DFT results

We ran r2SCAN+rVV10 on InLiBr4 in I-4 and found that its ω_max(Γ) without LO-TO splitting is 325 cm^-1, its wavenumber of the most intense Raman band in the 120–400 cm⁻¹ region is 189 cm^-1, its differential Raman cross-section per unit volume of the most intense peak between 120 and 400 cm⁻¹ is 514.8 10⁻⁹ per cm and steradian, its total Raman efficiency S_tot in the 120–400 cm⁻¹ window without LO lines is 568.7 10⁻⁹ per cm and steradian and its integrated intensity of the strongest Raman peak between 120 and 400 cm⁻¹ relative to the whole spectrum is 40 %. In the lab, LiAlH4 (alpha, monoclinic, P21/c) shows a highest zone-centre phonon of 1829 cm⁻¹ (powder, 300 K, Raman spectroscopy). We ran r²SCAN on β-lithium aluminium hydride and found that its ω_max(Γ) without LO-TO splitting is 1789 cm^-1, its wavenumber of the most intense Raman band in the 120–400 cm⁻¹ region is 173 cm^-1, its differential Raman cross-section per unit volume of the most intense peak between 120 and 400 cm⁻¹ is 200.1 10⁻⁹ per cm and steradian, its total Raman efficiency S_tot in the 120–400 cm⁻¹ window without LO lines is 352.6 10⁻⁹ per cm and steradian and its integrated intensity of the strongest Raman peak between 120 and 400 cm⁻¹ relative to the whole spectrum is 8 %. When arsenic oxychloride in P2_1 is calculated with r²SCAN, the ω_max(Γ) without LO-TO splitting is 778 cm^-1, the wavenumber of the most intense Raman band in the 120–400 cm⁻¹ region is 323 cm^-1, the differential Raman cross-section per unit volume of the most intense peak between 120 and 400 cm⁻¹ is 1250.8 10⁻⁹ per cm and steradian, the total Raman efficiency S_tot in the 120–400 cm⁻¹ window without LO lines is 1534.2 10⁻⁹ per cm and steradian and the integrated intensity of the strongest Raman peak between 120 and 400 cm⁻¹ relative to the whole spectrum is 52 %. When In4Sr in C2/m is calculated with r²SCAN, the ω_max(Γ) without LO-TO splitting is 175 cm^-1, the min. optical phonon freq. is 19 cm^-1 and the frequency of Sr vibrating in phase with its periodic images is 64 cm^-1. We ran r2SCAN+rVV10 on inverse perovskite SrLiF3 and found that its ω_max(Γ) without LO-TO splitting is 508 cm^-1, its strength of the most intense infrared absorption line normalised to the summed strength of all lines is 49 %, its integrated intensity of the strongest infrared band is 633 km/mol per formula unit and its volume-normalised total infrared band strength is 23.50 km/mol per Å³. When CsRb3PtH4 in I4mm is calculated with r2SCAN+rVV10, the ω_max(Γ) without LO-TO splitting is 1971 cm^-1, the frequency ω of the phonon with the highest infrared intensity is 403 cm^-1, the strength of the most intense infrared absorption line normalised to the summed strength of all lines is 42 %, the integrated intensity of the strongest infrared band is 3626 km/mol per formula unit and the volume-normalised total infrared band strength is 38.02 km/mol per Å³. Experimentally, SiS2 (bulk chain structure of edge-sharing tetrahedra, Ibam) has a highest zone-centre phonon of 630 cm⁻¹ (Raman). We ran r²SCAN on silicon disulfide in Pna2_1 and found that its ω_max(Γ) without LO-TO splitting is 571 cm^-1, its wavenumber of the most intense Raman band in the 120–400 cm⁻¹ region is 314 cm^-1, its differential Raman cross-section per unit volume of the most intense peak between 120 and 400 cm⁻¹ is 881.7 10⁻⁹ per cm and steradian, its total Raman efficiency S_tot in the 120–400 cm⁻¹ window without LO lines is 1251.6 10⁻⁹ per cm and steradian and its integrated intensity of the strongest Raman peak between 120 and 400 cm⁻¹ relative to the whole spectrum is 52 %. We ran r²SCAN on BiBaO2I in Cmcm and found that its ω_max(Γ) without LO-TO splitting is 528 cm^-1, its wavenumber of the most intense Raman band in the 120–400 cm⁻¹ region is 151 cm^-1, its differential Raman cross-section per unit volume of the most intense peak between 120 and 400 cm⁻¹ is 188.0 10⁻⁹ per cm and steradian, its total Raman efficiency S_tot in the 120–400 cm⁻¹ window without LO lines is 423.5 10⁻⁹ per cm and steradian and its integrated intensity of the strongest Raman peak between 120 and 400 cm⁻¹ relative to the whole spectrum is 20 %. We ran r²SCAN on chromium diphosphide in C2/m and found that its ω_max(Γ) without LO-TO splitting is 516 cm^-1, its min. optical phonon freq. is 242 cm^-1 and its r.m.s. frequency √⟨ω²⟩ of the vibrational modes is 319 cm^-1. When Ru2YSi2 in I4/mmm is calculated with r²SCAN, the ω_max(Γ) without LO-TO splitting is 400 cm^-1, the min. optical phonon freq. is 140 cm^-1 and the r.m.s. frequency √⟨ω²⟩ of the vibrational modes is 268 cm^-1. When TaTiH4 in P3m1 is calculated with r²SCAN, the ω_max(Γ) without LO-TO splitting is 1540 cm^-1, the min. optical phonon freq. is 143 cm^-1 and the frequency of H vibrating in phase with its periodic images is 1253 cm^-1. We ran r²SCAN on Li5Sr in P6/mmm and found that its ω_max(Γ) without LO-TO splitting is 349 cm^-1, its min. optical phonon freq. is 81 cm^-1 and its frequency of Sr vibrating in phase with its periodic images is 70 cm^-1.